First-principles data

At the r²SCAN+rVV10 level, KFeI4 (P4/nbm) shows a calculated E_gap of 1.22 eV. According to HSE06@PBE, WMoBa2O8 (No. 82) has a calculated E_gap of 5.93 eV. According to r²SCAN+rVV10, magnesium disulfate (No. 2) has a calculated E_gap of 6.63 eV. At the r2SCAN level, Ag2BeSiTe4 (I-4) shows a calculated E_gap of 1.27 eV. At the HSEsol level, tripotassium phosphide (No. 185) shows a calculated E_gap of 0.84 eV. According to PBE0, tetragonal zirconium oxide sulfide (No. 129) (-3% strain applied along the [110] axis) has a calculated E_gap of 2.14 eV. At the HSE06@PBE level, calcite calcium carbonate (No. 167) shows a calculated E_gap of 7.21 eV. At the HSE06 level, Cs2Te3 (Cmc21) shows a calculated E_gap of 1.21 eV. As measured, PtS2 (1T layered, P-3m1) has a band gap of 1.03 eV (few layers, film, 3.8 nm, 77 K, STS). According to LDA, an ultrathin sheet of 1T-platinum disulphide (2 layers thick) has a calculated E_gap of 0.76 eV. In experiments on Mg0.5Zn0.5O (alloy), the band gap is 4.5 eV (film). According to HSE06, MgZnO2 (P4/mmm) has a calculated E_gap of 3.49 eV. According to r2SCAN, tetragonal lead(II) titanate (No. 99) (under biaxial strain of -0.8% in the (001) plane) has a calculated E_gap of 2.06 eV. According to r2SCAN, Pd2NbIn (Fm-3m) has a calculated E_gap of 0.00 eV.